Simulation summary

formula; space group; system; experiment; theory; result
Ba2CaAl2P4 (barium calcium aluminum phosphide); C2/m; Al_Ca center; -; r²SCAN+rVV10 with HSE06 band edges; "E(+/0) - E_VBM 1.00 eV; donor ionization energy (+/0) 0.02 eV"
Ti3Ni20B6; Fm-3m; -; -; DFT (r2SCAN); "average self-force constant of Ti 143 N/m; average self-force constant of Ni 188 N/m; average self-force constant of B 169 N/m"
bilayer with PtSSe on top of GeI2; -; -; -; r²SCAN+rVV10 with HSE06 band edges; electron barrier from GeI2 into PtSSe -0.270 eV
SrTi8S16 (strontium titanium sulfide); P-3m1; -; -; r²SCAN+rVV10; "Ti–S nearest-neighbor distance 2.40 angstrom; Sr–S nearest-neighbor distance 2.95 angstrom"
C18H26N4O10S2; P-1; -; -; r²SCAN+rVV10; "H–O nearest-neighbor distance 0.97 angstrom; H–N nearest-neighbor distance 1.02 angstrom; C–H nearest-neighbor distance 1.08 angstrom; C–N nearest-neighbor distance 1.34 angstrom; nearest-neighbour C–C distance 1.36 angstrom; O–S nearest-neighbor distance 1.46 angstrom"
TaRhZn2 intermetallic; P4mm; -; -; DFT (PBEsol); "DOS near EF (about ±0.2 eV) 0.365 states/eV per atom; average band velocity magnitude at EF 2.954 10⁵ m/s; GH 64.05 GPa; polycrystalline Young's modulus (Hill) 169.4 GPa; elastic modulus C11 222.4 GPa; elastic modulus C12 117.6 GPa"
rocksalt HgSe; -; -; HgSe (F-43m): volume = 27.98 Å³/atom (diffraction); DFT (r2SCAN); V/N 23.6 A^3/atom
zincblende BeSe; -; (110) in-plane biaxial strain of -0.8%; unstrained BeSe (F-43m): band gap = 4.0 eV; hybrid DFT (HSE06); calculated energy gap 3.43 eV